Computed values

silver tellurite (P21/c), Sb-for-Te substitution
functional: r2SCAN with HSE06 band edges
(0/1-) charge transition level above the VBM: 0.98 eV
(0/1-) charge transition level below the CBM: 2.13 eV

tantalum (R-3m)
functional: r2SCAN-L
cell volume per atom: 18.7 Å³/atom
experiment: Ta (P-421m): volume 18.44 Å³/atom (295 K, diffraction)

HfCuGa (P63/mmc)
functional: DFT (r2SCAN)
cell volume per atom: 16.0 Å³/atom

RbNbS2 (P63/mmc)
functional: hybrid DFT (HSE06)
calculated minimum direct energy gap: 1.46 eV

Cu4ZnFeGe2S8 (Amm2)
functional: DFT (r2SCAN)
bulk modulus K: 83 GPa

BaLaAu4 (P6/mmm), (11-20) surface plane, 7.1 Å slab
functional: hybrid DFT (HSE06)
calculated energy band gap: 0.00 eV

Hf4NO (P21/c)
functional: SevenNet-0 (machine-learned potential)
remark: without LO-TO splitting
ω_max(Γ): 471 cm⁻¹

BeHgS2 (I-42d), (110) surface plane, 7.7 Å slab
functional: hybrid DFT (HSE06)
calculated energy band gap: 3.12 eV

zirconium tetrafluoride (P21/c), calculated at 600 K
functional: DFT (r2SCAN)
κ_L ∥ a (within one 100 nm grain): 2.4 W/(m·K)
intragranular κ_lat along the b axis (grain size 100 nm): 2.3 W/(m·K)
lattice thermal conductivity along the c axis within a single 100 nm grain: 2.0 W/(m·K)

B4PoO8 (C2/c)
functional: DFT (r2SCAN)
average B Bader charge: 2.44 e
average Po Bader charge: 2.54 e
average O Bader charge: -1.54 e

ZrCuSiP (P4/nmm), dilute B-for-P substitution
functional: DFT (r2SCAN)
heat of solution ΔH_sol at the solubility limit: 1.67 eV
solute-induced volume change: -7.5 Å³ per solute atom

Zn5S4Te (I-4m2)
functional: TM
remark: doubtful: the cell isn't fully relaxed
ΔH_f: -0.65 eV/atom

CaAg2GeSe4 (Pmn21)
functional: r2SCAN+rVV10 shifted to the HSE06 gap
n(0): 2.53
electronic part of the relative permittivity (ε_el): 6.42
index of refraction at 589 nm: 2.89
long-wavelength Δn: 0.046
Δn at 589 nm: 0.105
direct absorption edge (α = 1 μm⁻¹): 1.97 eV

lithium oxalate (P21/c), (10-2) surface plane
functional: DFT (r2SCAN)
specific surface energy: 0.42 J m⁻²

defect chalcopyrite mercury gallium telluride (I-4), calculated at 600 K
functional: r2SCAN+rVV10
κ_lat (a axis): 0.91 W/(m·K)
lattice thermal conductivity along the b axis: 0.91 W/(m·K)
phonon thermal conductivity parallel to c: 0.89 W/(m·K)

Bi3S4Cl (C2/m)
functional: r2SCAN shifted to the HSE06 gap with spin–orbit coupling
n(0): 3.77
electronic part of the relative permittivity (ε_el): 14.2
index of refraction at 589 nm: 4.48
long-wavelength Δn: 0.287
Δn at 589 nm: 0.537
direct absorption edge (α = 1 μm⁻¹): 0.81 eV

Mn3Al10 (P63/mmc)
functional: DFT (r2SCAN)
shear modulus of elasticity: 72 GPa
Young's modulus (Y): 175 GPa

copper aluminate (I-42d), double counting: following, bands: r2scan, kelvin: 600
functional: r2SCAN+DMFT at 600 K
magnetic-ion PDOS normalized to the total DOS at the poorer DMFT gap edge (0 when the gap is absent or determined by a wide band): 52 %

SmCu3Fe4O12 (Im-3)
functional: r2SCAN+U
conduction-band effective mass: 14.00 m_e

SrCoRhO6 (P1)
functional: r2SCAN+U
calculated minimum direct energy gap: 0.61 eV

CdGa2SnAs4 (I-42m)
functional: r2SCAN+rVV10
conduction-band density-of-states effective mass: 0.027 m_e
effective density of states at the conduction band edge at 300 K: 1.1e+17 cm⁻³
energy offset of the second conduction band from the first: 1.35 eV
effective hole mass: 0.33 m_e
density of states effective mass of holes: 0.79 m_e
effective density of states at the valence band edge at 300 K: 1.8e+19 cm⁻³

MgHg2S3 (Imm2), Li on Hg's site, in the growth that favours it most
functional: r2SCAN+rVV10 with HSE06 band edges
remark: further charges may be stable
defect formation energy ΔH_D,q (q = +1, E_F = E_V): 1.03 eV
defect formation energy ΔH_D,q (q = -1, E_F = E_V): 1.10 eV

HfTiZn4 (Pmmm)
functional: DFT (r2SCAN)
stiffness coefficient c11: 170 GPa
stiffness coefficient c12: 70.8 GPa
stiffness coefficient c13: 76.0 GPa
stiffness coefficient c22: 235 GPa
stiffness coefficient c23: 61.5 GPa
stiffness coefficient c33: 226 GPa

Ca2(O2)F2 (C2/m), calculated at 300 K
functional: DFT (r2SCAN)
100 × F_cubic/F_harmonic at classical thermal displacements: 22
percentage contribution of four-phonon processes to the scattering of heat-carrying phonons: 10
coherence contribution to lattice thermal conductivity in percent: 4